Computed values

[r²SCAN+U+rVV10] monoclinic RbTlMnBr4 (P21/m): volume per atom = 34.0 A^3/atom
[r²SCAN+rVV10] cubic Ca4Nb6O19 (I23): volume per atom = 13.4 A^3/atom
[r2SCAN meta-GGA] cubic Mn2CrAl (Fm-3m): volume per atom = 14.5 A^3/atom
[r²SCAN+rVV10] monoclinic MgICl (C2/m): volume per atom = 28.4 A^3/atom
[r2SCAN meta-GGA] tetragonal Sr2MgPt3As4 (P-4m2): volume per atom = 20.5 A^3/atom
[r²SCAN+rVV10] orthorhombic CrHfO5 (Pnna): volume per atom = 12.5 A^3/atom
[r2SCAN meta-GGA] monoclinic Sc6Zn6SnGe2 (C2/m): volume per atom = 18.1 A^3/atom
[DFT (PBEsol)] tetragonal CaMg2Ag2 (I4/mmm), -1% (100) biaxial strain: volume per atom = 22.6 A^3/atom
[r²SCAN+rVV10] triclinic C26H30N4S4 (P-1): volume per atom = 9.4 A^3/atom
[PET-OMAD-S (machine-learned potential)] orthorhombic AgSnSb (Ima2): volume per atom = 23.2 A^3/atom
[SevenNet-0 (machine-learned potential)] hexagonal Nb5Ga3C (P63/mcm): volume per atom = 15.8 A^3/atom
[r²SCAN+rVV10] monoclinic thorium triselenide (ThSe3) (P21/m): volume per atom = 29.1 A^3/atom
[MS1] TiP-type zirconium monoarsenide (P63/mmc), starting from the P63/mmc structure: volume per atom = 20.3 A^3/atom; vs measured: volume = 20.16 Å³/atom (diffraction)
[r2SCAN meta-GGA] LiMg3Zn (Cmcm): volume per atom = 18.7 A^3/atom
[r²SCAN+rVV10] trigonal silver (Ag) (P-31m): volume per atom = 17.8 A^3/atom; vs measured: Ag (Fm-3m): volume = 17.05 Å³/atom (293 K, diffraction)
[r2SCAN meta-GGA] tetragonal Hf3Os2AgBi (I4/mmm): volume per atom = 20.2 A^3/atom